Computed values

Compound; Space group; Functional; Phonon entropy at 50 K [J/(mol K)]; Phonon entropy at 100 K [J/(mol K)]; Phonon entropy at 200 K [J/(mol K)]; Phonon entropy at 298 K [J/(mol K)]; Phonon entropy at 600 K [J/(mol K)]; Phonon entropy at 1000 K [J/(mol K)]; expt.
SrCuO2(O2); P-1, no. 2; DFT-r2SCAN; 10.8; 37.8; 90.6; 133.2; 223.2; 295.8; -
hexagonal GeSb2Te4; R-3m, no. 166; r2SCAN+rVV10; 63.7; 154.0; 265.3; 333.2; 453.6; 543.2; standard entropy = 308.25 J/(mol K) (layered tetradymite-like, 298 K, silver-saturated, extrapolated from 455-505 K, EMF of galvanic cells)
Ba3SrN2F2; Cm, no. 8; DFT-r2SCAN; 39.2; 111.2; 220.8; 293.6; 428.0; 528.8; -
YbIn2Se4; Cccm, no. 66; r2SCAN+rVV10; 55.3; 131.6; 235.9; 301.7; 422.1; 510.3; -
Ag4(SO4)Te; P213, no. 198; DFT-r2SCAN; 67; 151; 264; 340; 491; 612; -
Ca2Bi2Se5; P-3m1, no. 164; r2SCAN+rVV10; 54.9; 146.7; 279.9; 364.5; 518.4; 632.7; -
La2Pd2AsPO2; P4mm, no. 99; DFT-r2SCAN; 32.8; 92.0; 189.6; 259.2; 392.0; 492.0; -
MgGeF6; R-3, no. 148; DFT-r2SCAN; 8.8; 37.6; 103.2; 160.0; 281.6; 379.2; -
BeGeSb2; I-42d, no. 122; r2SCAN+rVV10; 16.4; 45.6; 91.6; 124.8; 189.6; 239.6; -
Mg2SnSiAs4; I-4; r2SCAN+rVV10; 30.4; 85.6; 181.6; 250.4; 382.4; 483.2; -
C6H6N9Na3O3; P-62c, no. 190; r2SCAN+rVV10; 30; 111; 270; 400; 702; 975; -
Gd3(BO3)2F3; C2/c; DFT-r2SCAN; 20; 73; 183; 274; 472; 636; -
Sb4Se3; R-3m, no. 166; r2SCAN+rVV10; 59.5; 142.1; 250.6; 317.8; 438.2; 527.1; -
alpha-Zr2O(PO4)2; C2/m; DFT-r2SCAN; 12; 49; 135; 211; 386; 537; -
Ba3TmRu2O9; P63/mmc, no. 194; DFT-r2SCAN; 34; 114; 258; 370; 604; 789; -
h-ZrRuP; P-62m, no. 189; DFT-r2SCAN; 5.7; 23.7; 58.5; 84.3; 133.8; 171.3; -
KAs4O6I; P6/mmm, no. 191; r2SCAN+rVV10; 44; 119; 235; 323; 506; 653; -
Ca2NI; P63/mmc, no. 194; DFT-r2SCAN; 12.0; 39.6; 88.0; 122.8; 188.8; 239.2; -
CaMoO4; I41/amd, no. 141; DFT-r2SCAN; 10.8; 39.0; 93.0; 135.0; 223.2; 295.2; CaMoO4 (I41/a): standard entropy = 122.2 J/(mol K) (298.15 K, low-temperature calorimetry)
hollandite-type MnO2; -; r2SCAN+U; 0.9; 5.7; 21.6; 38.7; 81.0; 116.7; MnO2 (P42/mnm): standard entropy = 53.1 J/(mol K) (298.15 K, evaluated compilation)
ErRhSi; Pnma; DFT-r2SCAN; 9.9; 33.3; 71.7; 98.4; 148.5; 186.3; -
ordered Sc2Te2.5Se0.5; C2/m, no. 12; r2SCAN+rVV10; 27.5; 76.5; 148.5; 195.5; 281.0; 344.0; -
Ag2InGaO4; P-3m1, no. 164; DFT-r2SCAN; 22.4; 64.0; 137.6; 197.6; 321.6; 420.0; -
Ga2SiS; I-42d, no. 122; DFT-r2SCAN; 11.2; 36.0; 80.8; 114.4; 180.0; 230.0; -